Simulation summary

We ran PBEsol on Ag₃BaY₂ (P4/mmm) (remark: without LO-TO splitting) and found that its top optical phonon is 146 cm⁻¹. In experiments on AlNb3 (Pm-3n), the formation enthalpy is -77 kJ/mol (powder, 298 K, Knudsen effusion vapour pressure). We ran PET-MAD (a learned potential that was trained on r²SCAN), at its own relaxed structure and not DFT's on Cr3Si-type AlNb₃ and found that its energy of formation is -0.23 eV per atom. When Au₃Ca₂Ge (Pmm2) is calculated with r2SCAN, the mean Bader basin volume (Ca) is 13.5 Å³, the mean Bader basin volume (Au) is 27.5 Å³ and the mean Bader basin volume (Ge) is 22.9 Å³. When Rb₂Mn(SeO₄)₂·6H₂O (P2₁/c) is calculated with r²SCAN+U, the other spins edge below the valence band top is 1.85 eV and the other spins edge above the conduction band bottom is 0.06 eV. We ran r2SCAN on Ta₆Ti₂V (C2/m) and found that its nearest neighbours (Ti–V) is 2.76 Å and its nearest neighbours (Ta–Ta) is 2.80 Å. We ran r²SCAN+D3(BJ) on B₅Ga₃N₅P₃ (P3m1) and found that its density is 4.051 g/cm³, its mean distance to the nearest neighbour is 1.868 Å, its lattice constant a is 2.767 Å, its lattice constant c is 26.33 Å and its mean distance from the Ga site to its first shell of neighbours is 2.380 Å. When Al₃LaZn (I4̄m2) is calculated with LDA, the density of states within about 0.2 eV of the Fermi level is 0.287 states/eV per atom. We ran r²SCAN+rVV10 on Br₆Cu₂Pt (R3̄) and found that its electron density of states mass is 4.2 m_e, its effective density of conduction states at 300 K is 2.1e+20 per cm³, its distance to the next conduction band is 0.19 eV, its hole mass is 3.1 m_e, its hole density of states mass is 8.6 m_e and its effective density of valence states at 300 K is 6.3e+20 per cm³. When MnPt₃ (P6₃/mmc) is calculated with PBEsol, the bulk modulus is 234 GPa. We ran HSE06 on a Ru_Mo center in 2H-MoS₂ (P6₃/mmc) and found that its emission width at 300 K (electron capture at charge +1) is 0.24 eV. When an O_F center in PbCl2-type BaF₂ (multiplicity 4, Wyckoff letter c, fractional position 0.36, 0.25, 0.43) is calculated with DD-RSH-CAM, the transition level above valence band (0/-1) is 7.17 eV and the transition level below conduction band (0/-1) is 5.38 eV. When GeIn₂N₄Zn (Pc) is calculated with HSE06, the computed least direct gap is 1.63 eV and the computed band gap with spin-orbit coupling is 1.63 eV.